| Crystal | Space group | Functional | Result | measured |
|---|---|---|---|---|
| Y₅RuCu₄ | P4/mmm | r²SCAN | electron-phonon interaction constant λ_el-ph 0.41; relative contribution of the three lowest phonon branches to λ 22 %; superconducting T_c 0.24 K; anisotropic superconducting transition temperature 0.32 K; McMillan superconducting critical temperature 0.27 K; Allen–Dynes T_c 0.28 K | - |
| ZrPtAl | P6̄2m | r²SCAN | electron-phonon interaction constant λ_el-ph 0.55; relative contribution of the three lowest phonon branches to λ 37 %; superconducting T_c 1.5 K; anisotropic superconducting transition temperature 1.6 K; McMillan superconducting critical temperature 1.7 K; Allen–Dynes T_c 1.7 K | - |
| MgNi2Sn | Fm-3m | r²SCAN | electron-phonon interaction constant λ_el-ph 0.33; relative contribution of the three lowest phonon branches to λ 54 %; superconducting T_c 0.00 K; anisotropic superconducting transition temperature 0.14 K; phonon-enhanced Sommerfeld coefficient 5.9 mJ/(K² mol of formula units); N_↑(E_F) + N_↓(E_F) 0.47 per eV per atom | - |
| CaMg5Ga2 | Immm | r²SCAN | electron-phonon interaction constant λ_el-ph 0.31; relative contribution of the three lowest phonon branches to λ 27 %; superconducting T_c 0.00 K; anisotropic superconducting transition temperature 0.00 K; phonon-enhanced Sommerfeld coefficient 8.7 mJ/(K² mol of formula units); N_↑(E_F) + N_↓(E_F) 0.35 per eV per atom | - |
| half-Heusler MnIrSb | F-43m | GGA-PBEsol | EPC constant λ for minority-spin electrons 0.027; transport e-ph coupling strength of minority-spin electrons 0.037 | - |
| ordered Hf₀.₁₂₅Ti₀.₈₇₅N | Fm3̄m | PBEsol+SOC | electron-phonon interaction constant λ_el-ph 0.71; relative contribution of the three lowest phonon branches to λ 5 %; superconducting T_c 9.9 K; anisotropic superconducting transition temperature 10 K; McMillan superconducting critical temperature 11 K; Allen–Dynes T_c 11 K | - |
| ScIr₃B | Pm3̄m | PBEsol+SOC | electron-phonon interaction constant λ_el-ph 0.37; relative contribution of the three lowest phonon branches to λ 43 %; superconducting T_c 0.15 K; anisotropic superconducting transition temperature 0.19 K; McMillan superconducting critical temperature 0.15 K; Allen–Dynes T_c 0.15 K | - |
| NaCl-type thorium monocarbide | - | PBEsol+SOC | electron-phonon interaction constant λ_el-ph 0.90; relative contribution of the three lowest phonon branches to λ 23 %; superconducting T_c 14 K; anisotropic superconducting transition temperature 16 K; McMillan superconducting critical temperature 15 K; Allen–Dynes T_c 16 K | - |
| HfGeSe | P4/nmm | PBEsol+SOC | electron-phonon interaction constant λ_el-ph 0.14; relative contribution of the three lowest phonon branches to λ 18 %; superconducting T_c 0.00 K; anisotropic superconducting transition temperature 0.00 K; phonon-enhanced Sommerfeld coefficient 1.1 mJ/(K² mol of formula units); N_↑(E_F) + N_↓(E_F) 0.13 per eV per atom | - |
| CaPtSi₃ | I4mm | PBEsol+SOC | electron-phonon interaction constant λ_el-ph 0.44; relative contribution of the three lowest phonon branches to λ 28 %; superconducting T_c 0.64 K; anisotropic superconducting transition temperature 0.67 K; McMillan superconducting critical temperature 0.80 K; Allen–Dynes T_c 0.81 K | superconducting temperature = 2.3 K (from the heat capacity's onset, on a polycrystal with impurity phases) |
| Sc₃As₂Te | I4/mmm | PBEsol+SOC | electron-phonon interaction constant λ_el-ph 0.24; relative contribution of the three lowest phonon branches to λ 20 %; superconducting T_c 0.00 K; anisotropic superconducting transition temperature 0.00 K; phonon-enhanced Sommerfeld coefficient 5.5 mJ/(K² mol of formula units); N_↑(E_F) + N_↓(E_F) 0.31 per eV per atom | - |